First-principles data

mBEEF predicts that cubic BaKP (F-43m) has a cell volume per atom of 37.2 Å3/atom.

r2SCAN+SOC gives orthorhombic PtLaCd2 (Cmcm) a cell volume per atom of 23.3 Å3/atom.

r2SCAN predicts that cubic PdRuNb6 (Pm-3) has a cell volume per atom of 17.2 Å3/atom.

rev-vdW-DF2 gives defect chalcopyrite Ga2HgS4 (I-4) a cell volume per atom of 22.7 Å3/atom. As measured, it has a volume of 22.21 Å³/atom (diffraction).

r2SCANh gives Co3TiO8 (P21/c) a cell volume per atom of 8.9 Å3/atom.

HSE06 gives tetragonal Mo8Ti (I4/mmm) a cell volume per atom of 15.4 Å3/atom.

r2SCAN gives tetragonal Al2In2SbAs3 (P-4m2) (uniaxial [001] strain of -0.75%) a cell volume per atom of 26.9 Å3/atom.

r2SCAN+rVV10 gives monoclinic GaInCl3 (P21/c) a cell volume per atom of 28.9 Å3/atom.